DFT results

r2SCAN gives CaLaPdPt (Amm2, no. 38) a principal component of the electric field gradient at the calcium site of 0.68 ×10²¹ V/m², an electric field gradient asymmetry η at the calcium nucleus of 0.13, an unsigned quadrupole coupling constant (QCC) of Ca of 0.672 MHz, a highest ν_NQR(Ca) of 0.144 MHz and a principal component of the electric field gradient at the lanthanum site of 1.64 ×10²¹ V/m².
r2SCAN+rVV10 gives Ca2LaSb2 (P-3m1) a ρ × λ (worst axis) of 80.5 ×10⁻¹⁶ Ω m².
r2SCAN gives Hf₄AuC₂As (P6̄m2, no. 187) an E_f of -0.94 eV per atom.
B3LYP gives AuScO₂ (R3̄m, no. 166) a shear modulus (VRH average) of 49.12 GPa, an isotropic Young's modulus in the Voigt–Reuss–Hill (VRH) scheme of 131.8 GPa, an elastic stiffness coefficient c11 of 207.2 GPa, an elastic stiffness coefficient c12 of 68.95 GPa, an elastic stiffness coefficient c13 of 98.13 GPa and an elastic stiffness coefficient c33 of 354.9 GPa.
r2SCAN gives CaSnN₂ (R3̄m, no. 166) a static εr of 20.9.
r2SCAN gives TaMnPt₂ (I4/mmm, no. 139) a N(EF) including spin-orbit coupling of 0.33 per eV per atom and a cohesive energy Ec including the spin-orbit interaction of 5.94 eV per atom.
r2SCAN+rVV10 predicts that ThH2Br2 (R-3m) has an energy offset between the first and second valence bands of 0.47 eV.
r2SCAN predicts that the (100) surface of Ta2MoO6 (C2/m) (ending in Mo over O) has an on-site magnetic moment μ of the outermost Mo atoms of 2.45 Bohr magnetons.
r2SCAN+rVV10 with HSE06 band edges predicts that an orthorhombic Rh₂O₃(100)/rosiaite-type PbSb₂O₆(101̄2) heterostructure has a valence-band edge of Rh₂O₃ above that of PbSb₂O₆ of 0.87 eV and a conduction-band edge of Rh₂O₃ above that of PbSb₂O₆ of 0.22 eV.
r2SCAN+rVV10 predicts that AgHgCl₄ (P2₁/c, no. 14) (at T = 300 K) has a lattice heat conductivity of 1.0 W/mK, a lattice contribution to thermal conductivity in the isotopically pure limit of 1.1 W/mK, a lattice contribution to the thermal conductivity with 100 nm grains of 0.96 W/mK, a phononic thermal diffusivity of 0.68 mm²/s, a CV per unit volume of 1.55 MJ/(m³ K) and a mode-heat-capacity-weighted average anharmonic linewidth as a percentage of frequency of 6.2.
r2SCAN+rVV10 predicts that Be₃TeSe₂ (Cc, no. 9) (temperature: 300, grain: 20) has a r2SCAN BTE lattice thermal conductivity along c at 300 K of 44.27 W/mK.
r2SCAN gives cubic potassium manganese trifluoride an effective isotropic shear modulus μ of 30.9 GPa, an effective isotropic Young modulus Y of 80.8 GPa, an isotropic transverse contraction ratio of 0.307, an elastic stiffness coefficient c11 of 126 GPa, an elastic stiffness coefficient c12 of 41.6 GPa and an elastic stiffness coefficient c13 of 41.6 GPa. Measurements on KMnF3 (Pm-3m) find a shear modulus of 30.96 GPa (cubic perovskite, 298 K, Hill average of single-crystal elastic constants, ultrasonic pulse), a Poisson's ratio of 0.294 (perovskite, single crystal, 298 K, Hill average of single-crystal constants, ultrasonic pulse), a C11 of 114.6 GPa (cubic, single crystal, Brillouin scattering) and a C12 of 40.5 GPa (cubic, single crystal, Brillouin scattering).
r2SCAN predicts that a (010) slab of Ni₃Sn(PO₄)₄ (Pm, no. 6) (O termination above O and NiSnP₂O₄, from the bulk band edges) has a surface electron affinity (EA) of 6.97 eV.
r2SCAN+rVV10 shifted to the HSE06 gap predicts that Rb₃UPu₃S₈ (R3̄m, no. 166) has a calculated offset of the absorption onset above the band gap of 0.06 eV, an energy at which direct absorption first reaches 10 per micrometre of 2.67 eV, a direct-transition absorption coefficient α(589 nm) of 0.00 per μm and a theoretical maximum power conversion efficiency of a 0.5 μm thick solar cell from direct absorption of 16.6 %.
r2SCAN gives LaYCu₂In₆ (Amm2, no. 38) a lowest ω_opt(Γ) (< 0 if imaginary) of 28.40 cm^-1.
r2SCAN predicts that Co2Sn3 (C2/c) has a ρ × λ (worst axis) of 91.9 ×10⁻¹⁶ Ω m².
r2SCAN+rVV10 predicts that Sr₃NiAs₂ (Pnma, no. 62) has a principal component of the electric field gradient at the nickel site of 13.4 ×10²¹ V/m², an electric field gradient asymmetry η at the nickel nucleus of 0.19, an unsigned quadrupole coupling constant (QCC) of Ni of 52.3 MHz and a highest ν_NQR(Ni) of 26.3 MHz.
HSE06 predicts that ordered Mg₀.₅Hg₀.₅Se (I4̄2d, no. 122) (+1% strain applied along the [001] axis) has a lowest ω_opt(Γ) (< 0 if imaginary) of 32.68 cm^-1.
r2SCAN predicts that Hf5Sb3 (Pnma) has a mean Bader atomic volume of hafnium of 17.4 Å³ and a mean Bader atomic volume of antimony of 29.4 Å³.
r2SCAN+U predicts that Li₂Fe₂Mo₃O₁₂ (Pbcn, no. 60) has a shortest Mo–O bond length of 1.74 Å, a shortest Li–O bond length of 1.94 Å and a shortest Fe–O bond length of 2.02 Å.
r2SCAN+U+rVV10 predicts that CsRbFe₂Cl₈ (C2/m, no. 12) has an unsigned quadrupole coupling constant (QCC) of Rb of 13.9 MHz, a highest ν_NQR(Rb) of 7.30 MHz, a principal component of the electric field gradient at the iron site of -1.45 ×10²¹ V/m² and an electric field gradient asymmetry η at the iron nucleus of 0.25.
r2SCAN+rVV10 gives Bi4AuTe7 (P-3m1) a real relative permittivity (n² − k²) at 633 nm of 9.8 and an imaginary permittivity ε″ at 633 nm of 50.
r2SCAN predicts that Li₂B₆O₉F₂ (Cc, no. 9) has a mean Bader charge on lithium atoms of 0.92 e, a mean Bader charge on boron atoms of 2.44 e, a mean Bader charge on oxygen atoms of -1.64 e and a mean Bader charge on fluorine atoms of -0.87 e.
r2SCAN+rVV10 predicts that Pb₆LaO₇Br (Cmcm, no. 63) has a volume per atom of 20.8 Å³ per atom. Experiment gives Pb6LaO7Br (Cmcm) a volume of 21.02 Å³/atom (293 K, diffraction).
WC predicts that Zr2ScRhCu2Al3 (Amm2) (remark: doubtful: it includes the strain energy of another functional's geometry) has a formation energy referenced to the P6̄2m phases of Zr₃RhCu₂Al₃ and Sc₃RhCu₂Al₃ of 6.067 meV atom⁻¹.
HSE06+D3(BJ) gives LuInCl₆ (C2/c, no. 15) a calculated bandgap of 5.02 eV.
HSE06 gives RbAuTe2 (P4/mbm) a calculated minimum direct band gap of 1.71 eV, a calculated band-gap energy (incl. SOC) of 1.03 eV and a calculated minimum direct band gap with spin-orbit coupling of 1.57 eV.
r2SCAN predicts that SrYRh4 (F-43m) has a mean Bader charge on strontium atoms of 1.24 e, a mean Bader charge on yttrium atoms of 1.70 e and a mean Bader charge on rhodium atoms of -0.74 e.
r2SCAN predicts that La₂RhAgGa (P2₁/m, no. 11) has a hyperbolic bandwidth of 0.00 eV and a mean interband ε″ (800–2500 nm) of 41.
Boltzmann equation in r2SCAN, with Hg's mass set to 112.4 predicts that HgBe₂Te₃ (Cc, no. 9) (temperature: 300, mass of: Hg, mass: 112.4) has an average lattice thermal conductivity at 300 K (BTE, r2SCAN) with the atomic mass of one element changed of 4.15 W/mK, a maximum directional κL at 300 K from the r2SCAN phonon Boltzmann transport equation with one element's mass modified of 4.36 W/mK, a lowest directional κL at 300 K (r2SCAN, phonon BTE, mass of one element altered) of 3.97 W/mK, a κL,max/κL,min at 300 K (r²SCAN, BTE, mass of one element modified) of 1.10, a mean phonon thermal conductivity of the isotopically pure crystal at 300 K from the Boltzmann transport equation in r2SCAN, with the mass of one element altered of 4.21 W/mK and a mean relative phonon linewidth at 300 K (BTE, r2SCAN, one element's mass changed) of 1.20 %.
PBEsol + spin-orbit coupling predicts that Re₃N (P6̄m2, no. 187) has a resistivity ρ at 300 K of 14.0 micro-ohm cm.
r2SCAN predicts that BaCo₄N₂ (P1̄, no. 2) has a volume per atom of 14.3 Å³ per atom.